crystal, symmetry, system, functional, remark, result, experiment
Ge1 O8 Po3, Ia-3, -, DFT-HSE06, -, magnetic moment 0.00 μB per atom, -
B1 Ni1 O5 Rh1, P-1, -, r²SCAN+U, -, C24 38.5 GPa; C25 12.7 GPa; C26 -27.7 GPa; C34 -7.2 GPa; C35 0.5 GPa; C36 -14.2 GPa, -
SnSe2, Pa-3, -, r²SCAN+D3(BJ), -, total-energy difference E − E_P21/c 155.6 meV atom⁻¹, -
La2Ni6Al, P-3m1, -, DFT-r2SCAN, -, shear modulus G 41.1 GPa; Young modulus 109 GPa; Poisson's ratio (μ) 0.33; density ρ 7.75 g/cc; bulk modulus 109 GPa; elastic anisotropy index Aᵁ 0.37, -
Ir1 Mg3 Sn3, P6_3/mmc, -, DFT-r2SCAN, -, "absorption cross section per particle volume (C_abs/V) for a small sphere immersed in water, 400 to 700 nm 14 μm²/μm³; absorption cross section per particle volume (C_abs/V) for a small sphere immersed in water, 700 to 1350 nm 3.4 μm²/μm³", -
La2Te5, Cmcm, -, DFT-HSE06, -, theoretical band gap Eg 0.00 eV, -
As2 In5 N3, R3m, -, BEEF-vdW, doubtful: it includes the strain energy of another functional's geometry, ΔEf 0.21 eV per atom, -
Ga1 In1 Mg3, P2_1/m, -, DFT-r2SCAN, -, Ga 4p orbital occupancy per atom 2.9; EF-referenced center of mass of the occupied Ga 4p partial DOS -2.93 eV, -
BiCdO2Br, P21/m, -, DFT-HSE06, -, theoretical band gap Eg 3.66 eV, "BiCdO2Br (alloy, I4/mmm): band gap 2.76 eV (nanostructure, diffuse reflectance)"
Al14 Ti1, P4_2/mnm, -, DFT-r2SCAN, -, ε2 at 3 eV excluding the intraband (Drude) term 17; ε2 at 5 eV excluding the intraband (Drude) term 3.1, -
C1 N1 Zr2, C2/c, -, DFT-r2SCAN, -, Re εr at 633 nm wavelength -1.6; ε2 at 633 nm 3.6, -
O1 Se3 Zr2, Ibam, -, r²SCAN+rVV10, -, magnetic moment 0.00 μB per atom, -
Ca1 Pt1 Sb1, P-6m2, -, DFT-r2SCAN, -, free-carrier plasma frequency 5.07 eV; rms Fermi velocity ⟨v_F²⟩^(1/2) 7.81 ×10⁵ m/s; ρ0λ product 15.6 ×10⁻¹⁶ Ω m²; lowest plasma frequency ωp 4.47 eV; largest principal plasma frequency 5.34 eV; ρλ product along the best axis 15.2 ×10⁻¹⁶ Ω m², -
C15H9N3O2, P-1, -, r²SCAN+rVV10, -, shear modulus G 6.4 GPa; Young modulus 16.7 GPa; Poisson's ratio (μ) 0.30; density ρ 1.59 g/cc; bulk modulus 13.4 GPa; elastic anisotropy index Aᵁ 2.8, -
interfacial Ge occupying Al or Ga lattice sites in the AlAs/GaAs(001) heterostructure, -, 1.56·10¹⁴ at./cm², DFT-r2SCAN, -, "E(Ga site, bulk GaAs) − E(main interface site) 0.03 eV; ΔE vs. main interface site (Ga site, GaAs atomic layer 8) 0.03 eV; energy on the Ga site in the fourth atomic layer of GaAs relative to the main interface site 0.05 eV; energy at the Ga site in the second atomic layer of GaAs relative to the main interface site 0.03 eV; E(Al site, 1st atomic layer of AlAs) − E(main interface site) 0.00 eV; E(Al site, bulk AlAs) − E(main interface site) 0.01 eV", -
Ba2 Bi4 In2 Sn1, C2/m, -, r²SCAN+rVV10, -, "absorption cross section per particle volume (C_abs/V) for a small sphere immersed in water, 400 to 700 nm 13 μm²/μm³; absorption cross section per particle volume (C_abs/V) for a small sphere immersed in water, 700 to 1350 nm 4.7 μm²/μm³", -
BaBeSi, Pnma, -, DFT (LDA), -, lowest Γ-point phonon frequency excluding acoustic modes (imaginary reported as negative) 52.61 cm^-1, -
alpha-MnTe, P63/mmc, at 300 K, r²SCAN+rVV10, -, 100 × F_cubic/F_harmonic at classical thermal displacements 23; four-phonon scattering as a percentage of all scattering of heat-carrying phonons 14; coherence contribution to lattice thermal conductivity in percent 8, -
SRO, Cmcm, -, DFT-r2SCAN, -, convex hull distance ΔE_hull 33 meV atom⁻¹; cohesive energy of the solid 5.34 eV per atom; density ρ 6.47 g/cc, "SrRuO3 (orthorhombic perovskite, Pnma): density 6518 kg/m³, or 6.518 g/cm³"
ZrNiGa5, P4/mmm, -, DFT-r2SCAN, -, Re εr at 633 nm wavelength -1.7; ε2 at 633 nm 25, -
Au1 Ca1 Sr2, Cmcm, -, DFT-r2SCAN, -, density of states at the Fermi energy including spin-orbit interaction 1.01 per eV per atom, -
sapphire (alumina), -, defect pair of the oxygen self-interstitial and aluminum-site gallium, DFT-r2SCAN, the host may rearrange around Ga_Al–O_i(+2), charge-state transition level (+/2+) referenced to the VBM -0.34 eV, -
Br1 Cs2 I1 O8, I-4m2, biaxially strained by +0.5% in the (001) plane, DFT-r2SCAN, -, "lowest Γ-point phonon frequency excluding acoustic modes (imaginary reported as negative) -41.04 cm^-1; mean electronic dielectric constant ε∞ 2.445; n_avg (long-wavelength limit, mean over directions) 1.564; birefringence (ne − no) -0.006", -
Cd1 Ge1 In1 Te4 Tl1, I222, -, DFT-HSE06, -, theoretical band gap Eg 0.52 eV, -